Computed values

When AlBN2 (space group No. 8) (-0.5% biaxial strain in the (010) plane) is calculated with rev-vdW-DF2, the unit cell dimension a is 11.28 Å, the length of lattice vector b is 2.678 Å, the lattice constant c is 4.885 Å, the D_calc is 3.142 g/cm^3, the nearest-neighbor distance averaged over all atoms is 1.588 Å and the shortest bond length from Al to its first coordination sphere is 1.857 Å. When In3GaN2As2 (space group Amm2) is calculated with r²SCAN, the unit cell dimension a is 3.781 Å, the length of lattice vector b is 7.780 Å, the lattice constant c is 10.91 Å, the D_calc is 6.125 g/cm^3 and the nearest-neighbor distance averaged over all atoms is 2.242 Å. When Hf3ZrS5Te3 (space group Pm) is calculated with r2SCAN+D3(BJ), the unit cell dimension a is 6.489 Å, the length of lattice vector b is 3.749 Å and the lattice constant c is 12.68 Å. When ordered Ga0.75Al0.25N (space group No. 160) is calculated with r²SCAN, the unit cell dimension a is 3.158 Å, the lattice constant c is 30.95 Å, the D_calc is 5.446 g/cm^3 and the nearest-neighbor distance averaged over all atoms is 1.923 Å. We ran r²SCAN on IrPdCuGa intermetallic (space group No. 216) (at 2.5 GPa) and found that its unit cell dimension a is 5.971 Å, its D_calc is 13.47 g/cm^3, its nearest-neighbor distance averaged over all atoms is 2.586 Å, its shortest bond length from Ga to its first coordination sphere is 2.586 Å, its maximum first-shell Ga–neighbour separation r_max is 2.586 Å and its volume strain ε_V is -1.129 %. When Ba4B11O20F (space group No. 36) is calculated with GGA-PBE, the unit cell dimension a is 19.067 Å, the length of lattice vector b is 10.872 Å and the lattice constant c is 8.743 Å. In experiments on it, a = 18.811, b = 10.715, c = 8.603 Å (296 K, diffraction, on the paper's own axes). We ran r²SCAN on Ag substituting for Pt in SrPtGa3 (space group I4mm) (1 in 5) and found that its unit cell dimension a is 4.379 Å, its lattice constant c is 10.74 Å, its mean dopant-site bond length (CN = 5) is 2.636 Å and its atomic volume change ΔΩ/Ω_0 is 0.849 %. We ran r²SCAN on a substitutional Ge impurity at the In site in Mg3In intermetallic (space group No. 194) (1 in 12) and found that its unit cell dimension a is 6.269 Å, its lattice constant c is 5.171 Å, its mean dopant-site bond length (CN = 12) is 3.102 Å and its atomic volume change ΔΩ/Ω_0 is -0.832 %. We ran r²SCAN on Rb2TiBr6 (space group Fm-3m) and found that its unit cell dimension a is 10.56 Å, its D_calc is 3.936 g/cm^3, its nearest-neighbor distance averaged over all atoms is 2.789 Å and its average Br nearest-neighbor distance is 2.518 Å. In the lab, Rb2TiBr6 (Fm-3m) shows a = 10.46 Å (K2PtCl6 type, X-ray powder diffraction). When Nb2Pt3S6Se4 (space group P3m1) is calculated with r2SCAN+D3(BJ), the unit cell dimension a is 3.536 Å, the lattice constant c is 28.02 Å, the D_calc is 7.000 g/cm^3 and the nearest-neighbor distance averaged over all atoms is 2.472 Å. When cesium silver carbide (CsAgC2) (space group No. 131) is calculated with r²SCAN, the unit cell dimension a is 5.276 Å and the lattice constant c is 8.697 Å. Measurements on CsAgC2 (P42/mmc) find a = 5.247 Å. When VAu2 intermetallic (space group No. 63) (-3% uniaxial strain along [100]) is calculated with GGA-PBEsol, the unit cell dimension a is 8.165 Å, the length of lattice vector b is 4.844 Å, the lattice constant c is 4.801 Å, the D_calc is 15.56 g/cm^3, the nearest-neighbor distance averaged over all atoms is 2.703 Å and the shortest bond length from Au to its first coordination sphere is 2.684 Å. When VAu2 (Cmcm) is measured, a = 8.482, b = 4.81, c = 4.684 Å (diffraction, on the paper's own axes). When α-Tb is calculated with r²SCAN, the unit cell dimension a is 3.637 Å and the lattice constant c is 5.729 Å. When Tb (P63/mmc) is measured, a = 3.606, c = 5.697 Å (α, close-packed hexagonal, 297 K). When CS14 (space group No. 166) (at 4.5 GPa) is calculated with HSE06+D3, the unit cell dimension a is 10.05 Å, the lattice constant c is 10.80 Å, the D_calc is 2.431 g/cm^3, the nearest-neighbor distance averaged over all atoms is 1.927 Å, the shortest bond length from S to its first coordination sphere is 1.539 Å and the maximum first-shell S–neighbour separation r_max is 2.024 Å. In experiments on CS14 (rhombohedral, R-3m) at ambient pressure, a = 10.668, c = 11.551 Å (single crystal, X-ray diffraction). We ran r²SCAN on indium tantalum niobium oxide (In2TaNbO8) (space group No. 3) (-1.5% biaxial strain in the (010) plane) and found that its unit cell dimension a is 4.777 Å, its length of lattice vector b is 5.892 Å, its lattice constant c is 5.085 Å, its D_calc is 7.328 g/cm^3, its nearest-neighbor distance averaged over all atoms is 1.951 Å and its shortest bond length from Ta to its first coordination sphere is 1.891 Å. When W2Mo3S4Se6 (space group Cm) is calculated with r2SCAN+D3(BJ), the unit cell dimension a is 12.96 Å, the length of lattice vector b is 3.250 Å, the lattice constant c is 14.60 Å, the D_calc is 7.132 g/cm^3, the nearest-neighbor distance averaged over all atoms is 2.449 Å and the conventional-cell β is 107.7 °.